## MgAu₃ (No. 139)
r2SCAN results
formation enthalpy: -0.40 eV/atom

## Hf2BeB3 (P6/mmm)
r2SCAN results
formation enthalpy: -0.89 eV/atom

## AgWO₃ (No. 221)
r2SCAN results
formation enthalpy: -1.61 eV/atom

## La₂Pt₃In₃ (No. 38)
LDA results
formation enthalpy: -0.71 eV/atom

## W₅Ag (No. 65)
MACE-MPA-0 (machine-learned potential) results
formation enthalpy: 0.42 eV/atom

## tetragonal YC2 (I4/mmm)
r2SCAN results
formation enthalpy: -0.36 eV/atom
experimental value: formation enthalpy -91 kJ/mol (Knudsen effusion mass spectrometry at 2270-2550 K)

## Gd₄CrOS₆ (No. 9)
r2SCAN results
formation enthalpy: -2.30 eV/atom

## ScHfCo2 (Fm-3m)
r2SCAN results
formation enthalpy: -0.38 eV/atom

## Na₂TiI₆ (No. 14)
r²SCAN+rVV10 results
formation enthalpy: -1.10 eV/atom

## Ge₅SbTe₇ (No. 8)
r²SCAN+rVV10 results
formation enthalpy: -0.02 eV/atom

## Rh₁₆Pt₇Cu (No. 8)
r2SCAN results
formation enthalpy: -0.01 eV/atom

## CsSb2S4 (P-1)
r2SCAN results
formation enthalpy: -0.64 eV/atom

## CsCu₃S₂ (No. 164)
r2SCAN results
formation enthalpy: -0.62 eV/atom

## Mg₂FeH₆ (No. 225)
HSE06 results
formation enthalpy: -0.28 eV/atom
experimental value: formation enthalpy -232.2 kJ/mol, or -0.2674 eV/atom

## Zn2GaO3(NO3) (Cmc21)
r²SCAN+rVV10 results
formation enthalpy: -1.27 eV/atom

## IrCuAl (Imma)
WC results
remark: doubtful: it includes the strain energy of another functional's geometry
formation enthalpy: -0.22 eV/atom

## Sr₂NiPtO₆ (No. 164)
HSE06 results
remark: doubtful: it includes the strain energy of another functional's geometry
formation enthalpy: -1.63 eV/atom

## BaCdCoF₆ (No. 163)
r²SCAN+U results
formation enthalpy: -2.98 eV/atom

## Nd2SeS2 (Pnma)
r²SCAN+rVV10 results
formation enthalpy: -2.37 eV/atom

## K₃Ag₂AuCl₆ (No. 12)
rev-vdW-DF2 results
formation enthalpy: -1.24 eV/atom

## LaLuH4 (P4/nmm), 2 + 2 superlattice
r2SCAN results
formation enthalpy: -0.72 eV/atom

## MgCdSeS (No. 156)
r²SCAN+rVV10 results
formation enthalpy: -1.15 eV/atom

## KRb₅Cu₂Br₄ (No. 12)
r2SCAN results
formation enthalpy: -1.16 eV/atom

## BaTiF₆ (No. 225)
LDA results
formation enthalpy: -3.79 eV/atom

## RhPt₈Ga₆ (No. 148)
r2SCAN results
formation enthalpy: -0.57 eV/atom

## MgCdBe₂S₄ (No. 156)
SevenNet-l3i5+D3(BJ) (machine-learned potential) results
formation enthalpy: -0.99 eV/atom

## MoO₂F (No. 8)
r²SCAN+U results
formation enthalpy: -2.20 eV/atom

## SrBi₂Te₄ (No. 62)
r2SCAN results
formation enthalpy: -0.73 eV/atom

## HfMn₂Ga₅ (No. 139)
r2SCAN results
formation enthalpy: -0.32 eV/atom

## Na₃AmV₂O₈ (No. 14)
r2SCAN results
formation enthalpy: -2.63 eV/atom

## C₉H₇ClN₂O₂ (No. 2)
r²SCAN+rVV10 results
formation enthalpy: 0.02 eV/atom

## InSn₂SbSe₅ (No. 36)
r²SCAN+rVV10 results
formation enthalpy: -0.45 eV/atom